DFT results

With HSE06, we obtain for trigonal CsTl2Fe3O6 (P321) a calculated energy band gap of 3.51 eV. With BEEF-vdW, we obtain for cristobalite-type BPO4 a calculated energy band gap of 7.46 eV. Calculations on MgNiSn (F-43m) with r2SCAN yield a calculated energy band gap of 0.00 eV. Calculations on tetragonal Tb2Hf2O5S2 (I4/mmm) with r2SCAN (remark: 4f levels left out) yield a calculated energy band gap of 2.96 eV. Calculations on Ta3N5 (Cmcm) (on the r2SCAN structure) with PBE0 yield a calculated energy band gap of 2.95 eV. Calculations on KAl3(SO4)2(OH)6 (R-3m) with B3LYP yield a calculated energy band gap of 7.81 eV. With OFR2, we obtain for epsilon-Ti2N (-4.5% uniaxial strain along [001], other dimensions held) a calculated energy band gap of 0.00 eV. Calculations on cubic CaYCuSi (F-43m) with r²SCAN+rVV10 yield a calculated energy band gap of 0.00 eV. Calculations on monoclinic PbThF6 (P2/c) with HSE06 yield a calculated energy band gap of 7.14 eV. With PBEsol, we obtain for tetragonal Ta2RuNi (P4/mmm) a calculated energy band gap of 0.00 eV. Calculations on monoclinic ZnSiPSb (Cc) (+0.75% biaxial strain in the (001) plane) with HISS+SOC yield a calculated energy band gap of 1.55 eV. Calculations on the (10-11) face of 4H-Ge (P63/mmc) (7.6 Å film, hydrogen-capped) with HSE06 yield a calculated energy band gap of 1.80 eV. With vdW-DF2, we obtain for Ti4Mn16Al3Ga (P-43m) a calculated energy band gap of 0.00 eV. Calculations on orthorhombic CsU2O4F5 (Cmcm) with HSE06 yield a calculated energy band gap of 4.98 eV. With r2SCAN, we obtain for monoclinic Dy3Sc2S7 (C2/m) (remark: 4f levels left out) a calculated energy band gap of 0.00 eV. With HSE06, we obtain for monoclinic YSc5N6 (C2/m) a calculated energy band gap of 0.95 eV. Calculations on Ac4BCl5 (Immm) with HSE06 yield a calculated energy band gap of 0.00 eV. With HSE06, we obtain for triclinic Nb2Te9 (P-1) a calculated energy band gap of 0.94 eV. Calculations on tetragonal Ti2Cd (I4/mmm) (on the lattice of Ti2Zn) with PBEsol+DMFT yield a calculated energy band gap of 0.00 eV. With GFN1-xTB (tight binding), we obtain for orthorhombic Si2CGe (Cmm2) (+2% uniaxial strain along [001]) a calculated energy band gap of 0.00 eV. Calculations on orthorhombic CeYbSe3 (Cmcm) with HSE06 yield a calculated energy band gap of 0.82 eV. Calculations on monoclinic C18H12N2NiS2 (P21/c) with HSE06 yield a calculated energy band gap of 1.68 eV. With r2SCAN, we obtain for monoclinic Pt8Cu2Al (C2/m) a calculated energy band gap of 0.00 eV. Calculations on PbGa2UCl8 (P2/m) with HSE06 yield a calculated energy band gap of 2.59 eV. Calculations on orthorhombic FrClO4 (Pnma) with r2SCAN yield a calculated energy band gap of 6.18 eV. Calculations on GdRu2Si2 (I4/mmm) with HISS yield a calculated energy band gap of 0.00 eV. Calculations on monoclinic La3SbO3 (C2/m) with HSE06 yield a calculated energy band gap of 1.30 eV. Calculations on hexagonal KSnAs (P63mc) (+1% biaxial strain in the (10-10) plane) with GW (G₀W₀@PBEsol) yield a calculated energy band gap of 0.47 eV. As measured, unstrained KSnAs (P63mc) has a band gap of 0.65 eV (powder, diffuse reflectance). With r2SCAN, we obtain for AgZn5Al2 (Pbam) a calculated energy band gap of 0.00 eV. With an optimally tuned hybrid with spin-orbit coupling, we obtain for YScO3 (P63cm) a calculated energy band gap of 5.75 eV. Measurements on YScO3 (amorphous) find a band gap of 6.0 eV (film). With r²SCAN+rVV10, we obtain for rhombohedral NbS2 (R3m) a calculated energy band gap of 0.00 eV. As measured, NbS2 (P63/mmc) has a band gap of 0 eV (a metal, no gap). With HSE06, we obtain for monoclinic MnFeCo3NiPd2 (C2/m) a calculated energy band gap of 0.00 eV.